{"compound": "cesium iodate (CsIO3)", "space_group": "R3m", "system": "r2SCAN-optimized structure", "method": "G0W0 and the Bethe-Salpeter equation, for the lowest exciton, which may be dark or indirect", "calculated optical gap [eV]": 4.80, "lab value": "band gap 4.2 eV (powder)"}